Calculated properties

PET-OMAD-S (machine-learned potential) gives AlZr₁₂Si₅C₆ (P-62m) a volume of 15.9 Å³/atom.

r²SCAN predicts that Ni₃LaSi (P4mm) has a volume of 15.8 Å³/atom.

MACE-MPA-0 (machine-learned potential) predicts that BaSrHfS4 (P21/m) has a volume of 30.1 Å³/atom.

r2SCAN+rVV10 gives Cs2AsBrCl6 (Fm-3m) a volume of 30.9 Å³/atom.

HSE predicts that BaCaIrAgN (Imma) has a volume of 22.6 Å³/atom.

r²SCAN gives TaFeNaSe₃ (P2₁/m) a volume of 20.8 Å³/atom.

GGA-PBEsol gives Ag₂RhZr (I4/mmm) a volume of 16.5 Å³/atom.

rev-vdW-DF2 predicts that germanium(II) iodide (GeI₂) (R-3m) has a volume of 35.9 Å³/atom. In experiments on GeI2 (P-6m2), the volume is 32.94 Å³/atom (diffraction).

r²SCAN gives GeAt₄O₁₂ (P-1) a volume of 14.6 Å³/atom.

r²SCAN gives InAg₂Au (P-3m1) a volume of 18.9 Å³/atom.

r2SCAN+D3(BJ)-ATM gives chalcopyrite silver aluminum disulfide a volume of 21.0 Å³/atom. In experiments on it, the volume is 20.80 Å³/atom (diffraction).

r²SCAN predicts that Ag₃SbS₄ (Pmn2₁) has a volume of 24.2 Å³/atom.